We ran r²SCAN with spin–orbit coupling on LaCuTeS (space group R-3m) and found that its SOC-corrected r2SCAN band gap is 0.87 eV.
We ran r²SCAN with spin–orbit coupling on C16H16N2S2 (space group P-1) and found that its SOC-corrected r2SCAN band gap is 2.83 eV.
When monoclinic Cs2CuBr3 (space group C2/c) is calculated with r²SCAN with spin–orbit coupling, the SOC-corrected r2SCAN band gap is 2.85 eV.
When trigonal KLiTeI6 (space group P312) is calculated with r²SCAN with spin–orbit coupling, the SOC-corrected r2SCAN band gap is 1.66 eV.
As measured, Lu2SiO5 (C2/c) has an optical gap of 6.6 eV (8 K). When X1-Lu2SiO5 is calculated with r²SCAN with spin–orbit coupling, the SOC-corrected r2SCAN band gap is 5.17 eV.
In the lab, AgSbSe2 (Fm-3m) shows a band gap of 0.58 eV (298 K). We ran r²SCAN with spin–orbit coupling on AgSbSe2 (space group C2/c) and found that its SOC-corrected r2SCAN band gap is 0.98 eV.
When cubic CsBaRhF6 (space group F-43m) is calculated with r²SCAN with spin–orbit coupling, the SOC-corrected r2SCAN band gap is 2.67 eV.
When CdI2 (4-layer polytype, P-3m1) is measured, the band gap is 2.93 eV (film, 250 nm, 295 K, optical absorption). When trigonal CdI2 (space group P-3m1) is calculated with r²SCAN with spin–orbit coupling, the SOC-corrected r2SCAN band gap is 2.38 eV.
When Cs4Na2ScGaF12 (space group R-3m) is calculated with r²SCAN with spin–orbit coupling, the SOC-corrected r2SCAN band gap is 7.60 eV.
We ran r²SCAN with spin–orbit coupling on orthorhombic KCuTeS3 (space group Cmcm) and found that its SOC-corrected r2SCAN band gap is 0.06 eV.
When hexagonal Rb6AsP (space group P-6m2) is calculated with r²SCAN with spin–orbit coupling, the SOC-corrected r2SCAN band gap is 0.22 eV.